With SevenNet-l3i5 (machine-learned potential), we obtain for Pb3Mg3S2Se4 in Cm a formation energy from the elements of -0.83 eV/atom.
With r²SCAN with HSE06 band edges, we obtain for N incorporated on the O sublattice (N_O) in rhombohedral KZn2(BO3)Cl2 in R32, #155 an ε(0/−) − E_v of 3.11 eV and an E_c − ε(0/−) of 2.48 eV.
Calculations on tetragonal LaCoIrGe2 in I-4m2, #119 with DFT (r2SCAN) yield a G-modulus of 57.2 GPa, an elastic modulus (E) of 148 GPa, a Poisson coefficient of 0.29, a crystal density of 9.73 g cm⁻³, a B of 117 GPa and a universal anisotropy factor A_U of 0.38.
With DFT (r2SCAN), we obtain for orthorhombic CaYAgS3 in Cmcm, #63 a formation energy from the elements of -1.78 eV/atom.
Calculations on rhombohedral Ga2CO in R-3m, #166 with MACE-MPA-0 (machine-learned potential) yield an atomic volume of 11.6 Å^3/atom.
With r²SCAN+U+rVV10 shifted to the HSE06 gap, we obtain for trigonal CsTlCrCl6 in P312, #149 a calculated energy difference ΔE (absorption onset minus band gap) of 1.81 eV, an E_onset (direct absorption, α = 10/μm) of 2.87 eV, a coefficient of direct absorption for 589 nm light of 0.00 per μm and a limiting efficiency of a 0.5-micrometre-thick solar cell based on the direct absorption spectrum of 1.8 %.
Calculations on monoclinic Sr3ScAl2O8 in C2/c, #15 with DFT (r2SCAN) yield an average Bader charge of Sr of 1.62 e, an average Bader charge of Sc of 2.11 e, an average Bader charge of Al of 2.54 e and an average Bader charge of O of -1.51 e.
Calculations on trigonal CsRbB2Cl8 in P-3, #147 with r²SCAN+rVV10 yield an E_hull of 19 meV atom⁻¹, an energy of cohesion of 3.68 eV/atom and a crystal density of 2.64 g cm⁻³.
With r²SCAN+rVV10, we obtain for the 1L-MoSi2N4/Ir(111) interface an unrelaxed work of adhesion of 0.500 J/m2, a vertical distance between the monolayer and the surface of 3.263 Å, a work function Φ of the contact of 5.591 eV and a sheet-induced vacuum level shift of -0.907 eV.
With DFT (r2SCAN), we obtain for orthorhombic SrIr2Si2 in Fddd, #70 a V_zz(Sr) of 4.18 ×10²¹ V/m², an EFG asymmetry parameter η at the Sr site of 0.47, a Sr quadrupolar coupling magnitude of 30.8 MHz, a max. NQR freq. (Sr) of 5.05 MHz, a V_zz(Si) of 6.21 ×10²¹ V/m² and an EFG asymmetry parameter η at the Si site of 0.61.
With r²SCAN with HSE06's shift, we obtain for a-Zn12.2In10.5Sn9.3Ga8.5O59.4 (remark: a learned potential made the glass) a refractive index n at λ = 633 nm of 2.052.
With DFT (r2SCAN), we obtain for Cu2MgSiSe3S in Pmn21 a bulk elastic modulus of 68 GPa.
With mTASK, we obtain for tetragonal Ta2IrB2 in P4/mbm, #127 an electronic DOS in a window of about ±0.4 eV centered on the Fermi energy of 0.415 states/eV per atom.
Calculations on Na4Ti5O12 in C2/m with r²SCAN shifted to the HSE06 gap yield a n (λ = 589 nm, E at 32° to c) of 1.99, an index of refraction at 27° to the a-axis for a wavelength of 589 nm of 2.09 and a refractive index for 589 nm light polarised parallel to the b-axis of 2.17.
Calculations on monoclinic Ga2SbTeSe3 in Cm, #8 with PET-MAD-S 1.6 (machine-learned potential) yield an atomic volume of 28.6 Å^3/atom.
Calculations on monoclinic LaB3O6 in C2/c, #15 with an estimate of Ce³⁺'s light (r²SCAN+U ΔSCF and a learned potential's force constants, scaled to measurement) yield an estimated photon energy of 5d → 4f emission from trivalent cerium of 4.27 eV.